DFT results

[r2SCAN] hexagonal BaPd₃Au₂ (P6/mmm, hexagonal): energy above hull (E_hull) = 0.0 meV per atom, cohesive energy (E_coh) = 4.06 eV per atom, density of states at the Fermi energy = 0.51 per eV per atom, γ_bare = 7.20 mJ/(mol K²), theoretical density = 11.47 g/cm3, spin-orbit-corrected formation energy per atom = -0.525 eV per atom
[r2SCAN] B2 PrCd: isochoric molar heat capacity at 50 K = 32.6 J/(mol K), isochoric molar heat capacity at 100 K = 44.4 J/(mol K), isochoric molar heat capacity at 200 K = 48.4 J/(mol K), isochoric molar heat capacity at 298 K = 49.2 J/(mol K), isochoric molar heat capacity at 600 K = 49.8 J/(mol K), isochoric molar heat capacity at 1000 K = 49.8 J/(mol K)
[r²SCAN+U] monoclinic Sr₂FeRuO₆ (C2/m, monoclinic): phonon entropy at 50 K = 14 J/(mol K), phonon entropy at 100 K = 57 J/(mol K), phonon entropy at 200 K = 148 J/(mol K), phonon entropy at 298 K = 223 J/(mol K), phonon entropy at 600 K = 377 J/(mol K), phonon entropy at 1000 K = 500 J/(mol K)
[r²SCAN+rVV10] RhTi2Se6 (C2/m): energy above hull (E_hull) = 32 meV per atom, cohesive energy (E_coh) = 4.55 eV per atom, density of states at the Fermi energy = 0.24 per eV per atom, γ_bare = 5.13 mJ/(mol K²), theoretical density = 5.72 g/cm3
[r2SCAN] tetragonal BaZn₂GaSi (I4mm, tetragonal): energy above hull (E_hull) = 23 meV per atom, cohesive energy (E_coh) = 2.87 eV per atom, density of states at the Fermi energy = 0.31 per eV per atom, γ_bare = 3.70 mJ/(mol K²), theoretical density = 5.76 g/cm3
[r²SCAN+rVV10] rhombohedral ZnSnBiSb (R3m, rhombohedral): energy above hull (E_hull) = 84 meV per atom, cohesive energy (E_coh) = 2.58 eV per atom, density of states at the Fermi energy = 0.15 per eV per atom, γ_bare = 1.40 mJ/(mol K²), theoretical density = 6.58 g/cm3, spin-orbit-corrected formation energy per atom = 0.047 eV per atom
[r2SCAN] monoclinic Li(H₂SeO₃)(HSeO₃) (lithium trihydrogen selenite) (Pc, monoclinic): phonon entropy at 50 K = 19 J/(mol K), phonon entropy at 100 K = 61 J/(mol K), phonon entropy at 200 K = 140 J/(mol K), phonon entropy at 298 K = 206 J/(mol K), phonon entropy at 600 K = 355 J/(mol K), phonon entropy at 1000 K = 485 J/(mol K)
[PBEsol+DMFT] MoRh2Al (P4/mmm): γ = 3.620 mJ/(mol K²)
[PBEsol+DMFT] orthorhombic CoFe₇B₄ (Amm2, orthorhombic), at 9 GPa: γ = 127.9 mJ/(mol K²)
[r2SCAN] monoclinic NbB₃ (C2/c, monoclinic): energy above hull (E_hull) = 94 meV per atom, cohesive energy (E_coh) = 6.77 eV per atom, density of states at the Fermi energy = 0.21 per eV per atom, γ_bare = 2.04 mJ/(mol K²), theoretical density = 6.02 g/cm3
[r2SCAN] tetragonal SrCuN (P4₂/mmc, tetragonal): energy above hull (E_hull) = 28 meV per atom, cohesive energy (E_coh) = 4.01 eV per atom, density of states at the Fermi energy = 0.02 per eV per atom, γ_bare = 0.15 mJ/(mol K²), theoretical density = 5.28 g/cm3
[r2SCAN] Co5Si (Pmmn): energy above hull (E_hull) = 72 meV per atom, cohesive energy (E_coh) = 4.80 eV per atom, density of states at the Fermi energy = 0.67 per eV per atom, γ_bare = 9.48 mJ/(mol K²), theoretical density = 8.25 g/cm3
[PBEsol+DMFT] orthorhombic Hf₂NbRh₆Zn₃ (Immm, orthorhombic), -2.25% uniaxial strain along [010]: γ = 11.41 mJ/(mol K²)
[r2SCAN] orthorhombic Pd₂RhGe (Fmmm, orthorhombic): energy above hull (E_hull) = 71 meV per atom, cohesive energy (E_coh) = 4.72 eV per atom, density of states at the Fermi energy = 0.60 per eV per atom, γ_bare = 5.64 mJ/(mol K²), theoretical density = 11.06 g/cm3
[r2SCAN] Y2Ni3Al (P63/mmc): energy above hull (E_hull) = 42 meV per atom, cohesive energy (E_coh) = 4.76 eV per atom, density of states at the Fermi energy = 0.72 per eV per atom, γ_bare = 10.14 mJ/(mol K²), theoretical density = 6.52 g/cm3
[PBEsol+DMFT] Co₂Ge (dicobalt germanide), (100) thin film, about 7 Å thick: γ = 31.56 mJ/(mol K²)
[r²SCAN+U] trigonal SrMnSeO₆ (P312, trigonal): isochoric molar heat capacity at 50 K = 21.6 J/(mol K), isochoric molar heat capacity at 100 K = 56.7 J/(mol K), isochoric molar heat capacity at 200 K = 118.8 J/(mol K), isochoric molar heat capacity at 298 K = 159.3 J/(mol K), isochoric molar heat capacity at 600 K = 203.4 J/(mol K), isochoric molar heat capacity at 1000 K = 216.9 J/(mol K)
[r2SCAN] trigonal HfZrSnC (P3̄m1, trigonal): energy above hull (E_hull) = 10 meV per atom, cohesive energy (E_coh) = 6.59 eV per atom, density of states at the Fermi energy = 0.39 per eV per atom, γ_bare = 3.64 mJ/(mol K²), theoretical density = 9.40 g/cm3, spin-orbit-corrected formation energy per atom = -0.856 eV per atom
[PBEsol+DMFT] NbTaCr2C4 (R-3m): γ = 47.720 mJ/(mol K²)
[PBEsol+DMFT] hexagonal Nb₃VS₈ (P6̄m2, hexagonal): γ = 36.94 mJ/(mol K²)
[r2SCAN] eta-AuSn4 (Ccce): mean atomic volume Vat (T = 300 K) = 25.96 Å³ per atom, mass density at 300 K = 8.60 g/cm3, static bulk modulus = 61 GPa, bulk modulus at 0 K = 60 GPa, bulk modulus at 300 K = 55 GPa, Cp(300 K) = 129.0 J/(mol K); vs observed: AuSn4 (η, PtSn4 type, Aea2): density = 9.2 g/cm³; AuSn4 (Aea2): volume = 24.84 Å³/atom (diffraction)
[r2SCAN] K2Na(O2)2 (Ibam): energy above hull (E_hull) = 0.0 meV per atom, cohesive energy (E_coh) = 3.11 eV per atom, density of states at the Fermi energy = 0.05 per eV per atom, γ_bare = 0.77 mJ/(mol K²), theoretical density = 2.61 g/cm3
[PBEsol+DMFT] orthorhombic VNi₂Si₃ (Fmmm, orthorhombic): γ = 23.310 mJ/(mol K²)
[r2SCAN] cubic Co₇Ru (Fm3̄m, cubic): energy above hull (E_hull) = 70 meV per atom, cohesive energy (E_coh) = 4.85 eV per atom, density of states at the Fermi energy = 0.64 per eV per atom, γ_bare = 12.00 mJ/(mol K²), theoretical density = 9.34 g/cm3